formula & symmetry & case & theory & remark & net moment [μB per atom] & experiment \\
\hline
Mn2Pd8S & P4/mmm & - & DFT (r2SCAN) & - & 0.83 & - \\
MnRu4Sn3 & I4/mmm & - & DFT (PBEsol) & - & 0.00 & - \\
FeRh2V & I4/mmm & - & DFT (r2SCAN) & - & 0.00 & - \\
AlCo2Si & Fm-3m & +1.6% biaxial strain in the (110) plane & HISS & - & 0.37 & - \\
InO3Ru & R3c & - & DFT (r2SCAN) & - & 0.20 & - \\
CuMoO4-III & P-1 & - & BLYP & not the ground state & 0.17 & - \\
TlSn2VBr8 & P-1 & - & r2SCAN+U+rVV10 & - & 0.17 & - \\
Gd3In5O12 & Ia-3d & - & DFT (r2SCAN) & - & 1.05 & - \\
Te7Y4 & P-42m & - & DFT (r2SCAN) & - & 0.00 & - \\
BaCaNi & C2/m & - & r2SCAN+rVV10 & - & 0.04 & - \\
Bi3BrSe4 & C2/m & - & optB86b-vdW & - & 0.00 & - \\
Ag3C2O6 & P-1 & - & r2SCAN+rVV10 & - & 0.00 & - \\
FeS8Zr4 & C2/m & - & DFT (r2SCAN) & - & 0.00 & - \\
BrClEu2H2 & P4mm & - & DFT (r2SCAN) & - & 2.33 & - \\
Al2CCaFe2 & P4/mmm & - & DFT (r2SCAN) & - & 0.00 & - \\
Ge2NdPt2 & I4/mmm & - & DFT (LDA) & - & 0.70 & - \\
CoGaNSr2 & P4/mmm & - & DFT (r2SCAN) & - & 0.00 & - \\
Cl6PbRbTi & P1 & - & r2SCAN+U+rVV10 & - & 0.11 & - \\
Hf3Rh & Cmcm & - & DFT (r2SCAN) & - & 0.00 & - \\
CoFeGeV & F-43m & - & r2SCAN-L & - & 0.50 & CoFeGeV (alloy, Im-3m): saturation moment per atom = 0.4481 μB (100 K, magnetization isotherm to 3 T) \\
Y2O3 & P6122 & - & DFT (r2SCAN) & - & 0.00 & - \\
L10 CoPt & P4/mmm & -2.25% biaxial strain in the (001) plane, other dimensions held & PBEsol+SOC & - & 1.03 & unstrained CoPt (P4/mmm): net moment = 1.2 μB/atom \\
Ca2Sr5Zn & Pbam & - & DFT (r2SCAN) & - & 0.00 & - \\
GeLaP2 & P-1 & - & r2SCAN+rVV10 & - & 0.00 & - \\
MnBi2 & Pnnm & on the lattice of MnSb2 & DFT (PBEsol) & - & 0.35 & - \\
Co15Mn2Th2 & R-3m & - & DFT (r2SCAN) & - & 1.58 & - \\
In4PtY5 & P4/mmm & - & DFT (r2SCAN) & - & 0.02 & - \\
BaCu2O2 & I41/amd & - & r2SCAN+U+rVV10 & - & 0.00 & - \\
Si3W & Pm-3n & - & DFT (r2SCAN) & - & 0.00 & - \\
AuCuS2Se2SiZn & P2_1 & - & DFT (r2SCAN) & - & 0.00 & - \\
CuIr2Mn4Pd5 & P4/mmm & - & DFT (r2SCAN) & - & 0.00 & - \\
NiRhSi2Y & I-4m2 & - & DFT (r2SCAN) & - & 0.00 & - \\